Calculated properties

Q: What does r²SCAN+U give for KUWO₆ [Imma]?
A: The formation energy per atom is -2.71 eV atom⁻¹.

Task: estimate the r2SCAN meta-GGA result for MgF₂ [Pa3̄] (under 8 GPa pressure).
Answer: average volume per atom 9.3 A^3/atom
Experimentally, MgF2 (P42/mnm) at ambient pressure has a volume of 10.88 Å³/atom (diffraction).

Q: What does r²SCAN+rVV10 give for Pnma Ca3AsN(110) on P-3m1 ZrSe2(0001)?
A: The work of separation (WoS) is 0.817 J m⁻², the shortest distance across the interface is 2.87 Å and the interface dipole potential is -2.88 eV.

Q: What does HSE06 hybrid DFT give for Gd2Si2O7 [P41212]?
A: The calculated E_gap is 6.64 eV.

Task: estimate the HSE06 hybrid DFT result for a-LaSiScOxNy (La:Si:Sc = 37:36:27, O:N = 69:31) (remark: a learned potential made the glass).
Answer: calculated Eg (with band tails) 3.965 eV

Q: What does MACE-MPA-0 (machine-learned potential) give for CuSeO₃ [P2₁/m]?
A: The modulus of rigidity (Hill average) is 30.92 GPa, the VRH-averaged elastic modulus E is 81.88 GPa, the Voigt-Reuss-Hill Poisson ratio ν_VRH is 0.324, the speed of sound (longitudinal, polycrystalline) is 4.786 km/s, the S-wave velocity of the polycrystalline material is 2.442 km/s and the elastic Debye temperature θD is 353.9 K.

Task: estimate the r2SCAN meta-GGA result for Ga₂Al₂NP₃ [P3m1].
Answer: average volume per atom 17.7 A^3/atom

Task: estimate the a model fitted to full electron-phonon transport (PBEsol, on bands fitted to HSE06's) result for orthorhombic GeS [Pnma].
Answer: peak directionally averaged thermoelectric power factor for holes, predicted by a model fit to full matrix elements 2.5 μW/(cm K²)

Q: What does r2SCAN meta-GGA give for ScTiRu2 [P4/mmm]?
A: The ħω_p is 6.17 eV, the square root of the mean-square Fermi velocity is 7.18 ×10⁵ m/s, the electrical resistivity times electron MFP is 9.85 ×10⁻¹⁶ Ω m², the ωp,min is 6.01 eV, the maximum Drude plasma frequency is 6.48 eV and the resistivity scaling figure of merit ρλ for the best axis is 8.93 ×10⁻¹⁶ Ω m².

Task: estimate the r2SCAN meta-GGA result for Mg2RhSi3 [P63/mmc].
Answer: CIE L* 82, a* -5, b* -2 and chroma C* 5

Q: What does r2SCAN meta-GGA give for Mg₆Zn₂In [Immm]?
A: The real permittivity ε′ at 633 nm is -31 and the ε2 at 633 nm is 19.

Q: What does r2SCAN meta-GGA give for Al2SeO6 [P42/mnm]?
A: The average volume per atom is 8.9 A^3/atom.

Task: estimate the r²SCAN+U result for HfV₂F₈ [C2/m].
Answer: number of electrons in occupied 5d states per Hf atom 1.4, barycentre of the filled part of the Hf 5d band referenced to the valence band edge Ev -7.56 eV, number of electrons in occupied 3d states per V atom 3.4, barycentre of the filled part of the V 3d band referenced to the valence band edge Ev -0.80 eV, number of electrons in occupied 2p states per F atom 5.6 and barycentre of the filled part of the F 2p band referenced to the valence band edge Ev -6.40 eV

Task: estimate the r2SCAN meta-GGA result for Ca₄Ge₅Si₂ [P2/m].
Answer: ħω_p 3.41 eV, square root of the mean-square Fermi velocity 5.10 ×10⁵ m/s, electrical resistivity times electron MFP 23.2 ×10⁻¹⁶ Ω m², ωp,min 3.03 eV, maximum Drude plasma frequency 3.94 eV and resistivity scaling figure of merit ρλ for the best axis 18.9 ×10⁻¹⁶ Ω m²

Q: What does r²SCAN with spin–orbit coupling give for B2 ZrRu (remark: The undoped crystal's own electrons and holes change the coefficient by 10 μV/K or more up to 10²¹ per cm³ at 300 K, up to 10²¹ at 600 K and up to 10²¹ at 900 K, and the second set's often at heavier doping and lower temperature too. Those values hang on the overlap, and on giving electrons and holes the same relaxation time. HSE06 gives these bands no gap)?
A: The undoped electrical conductivity over relaxation time at 300 K is 460 ×10¹⁸ per Ω m s, the undoped electrical conductivity over relaxation time at 600 K is 470 ×10¹⁸ per Ω m s and the undoped electrical conductivity over relaxation time at 900 K is 470 ×10¹⁸ per Ω m s.

Q: What does r²SCAN+rVV10 give for C₄H₁₂F₃FeN₂O₄S [P1̄]?
A: The electron DOS mass mde is 13 mₑ, the effective density of states for electrons at T = 300 K is 1.2e+21 per cm³, the energy separation to the next conduction band of the same spin is 0.27 eV, the ΔE from CBM to opposite-spin CBM is 0.11 eV, the density-of-states mass md* for holes is 14 mₑ and the VB effective density of states at 300 K is 1.3e+21 per cm³.

Q: What does r²SCAN+rVV10 give for K₄CeSm₃S₈ [R3̄m]?
A: The average electron effective mass is 0.67 mₑ.

Task: estimate the r2SCAN meta-GGA result for Co₃N [P6₃22].
Answer: average volume per atom 9.7 A^3/atom

Q: What does r2SCAN meta-GGA give for Ba₂As₂TeO₉ [P1̄]?
A: The bulk-to-shear modulus ratio is 2.25, the longitudinal speed of sound is 3.91 km/s, the shear-wave speed cs is 2.07 km/s, the average elastic wave velocity vm is 2.31 km/s, the Debye temperature TD is 270 K and the amorphous limit of the lattice thermal conductivity is 0.69 W m-1 K-1.

Task: estimate the r²SCAN+rVV10 result for GeNb₂MoO₁₀ [P4̄].
Answer: formation energy per atom -2.40 eV atom⁻¹

Task: estimate the HSE06 hybrid DFT result for AlInGaBSb₂As₂ [Pm] (remark: doubtful: the gap is so narrow that the bands may be inverted).
Answer: average electron effective mass 0.16 mₑ

Q: What does r2SCAN meta-GGA give for BiMgO3 [R3]?
A: The E_above_hull is 76 meV atom⁻¹, the E_coh per atom is 4.28 eV atom⁻¹, the density ρ is 7.41 g/cm^3 and the ΔEf with SOC is -1.682 eV atom⁻¹.

Task: estimate the r²SCAN+rVV10 result for RuVTe₃ [P2₁/m].
Answer: sliding energy barrier 4.86 meV/Å² and barrier height for layer gliding (at the higher-barrier gap where there are two) 4.86 meV/Å²

Q: What does r²SCAN+rVV10 give for Cs₃IrBr₇ [P4/mbm]?
A: The E_above_hull is 45 meV atom⁻¹, the E_coh per atom is 3.13 eV atom⁻¹, the density ρ is 4.83 g/cm^3 and the ΔEf with SOC is -1.298 eV atom⁻¹.

Task: estimate the r²SCAN with HSE06 band edges result for the O self-interstitial (Oᵢ) in CsTaB₂O₆ [Pmn2₁] (in the growth regime where the defect forms most readily).
Answer: defect formation energy at mid-gap 1.52 eV

Task: estimate the r2SCAN meta-GGA result for CrPt₈ [I4/mmm].
Answer: CIE L* 87, a* 0.00, b* 4 and chroma C* 4

Q: What does MACE-MPA-0 (machine-learned potential) give for LiRu₂Si [Fm3̄m]?
A: The lowest zone-centre optic mode frequency (negative when imaginary) is 133.3 cm^-1.

Task: estimate the r²SCAN+rVV10 result for monolayer WSe₂ on a Cu(111) electrode.
Answer: ideal work of separation (unrelaxed) 0.802 J m⁻², height of the monolayer above the substrate surface 2.55 Å, WF of the contact 4.93 eV and shift of the vacuum level caused by the 2D overlayer -0.810 eV

Q: What does DFT (PBEsol) give for a neutral Br vacancy (VBr) in RbBrCl₂ [P6₃/mmc] (32-atom cell, chemical potentials of the pure elements)?
A: The defect formation energy is 1.74 eV.

Q: What does r2SCAN meta-GGA give for Ti₃Pd₃Pt₂ [Pmmm]?
A: The highest spin moment in any atom-centred sphere is 0.71 μ_B.

Q: What does HSE06 hybrid DFT give for La₂NiPtO₆ [C2/m]?
A: The largest absolute integrated magnetization in any Ni atomic sphere is 1.68 μ_B.

Q: What does r²SCAN with HSE06 band edges give for Cd deposited on GaP(110) (remark: this method failed a lab check: a barrier's change between two contacts on one III–V crystal; this method failed a lab check: a barrier's change between two nitrides or other such compounds on Si or Ge)?
A: The Ec − EF at the interface is 1.56 eV and the EF − Ev at the interface is 0.674 eV.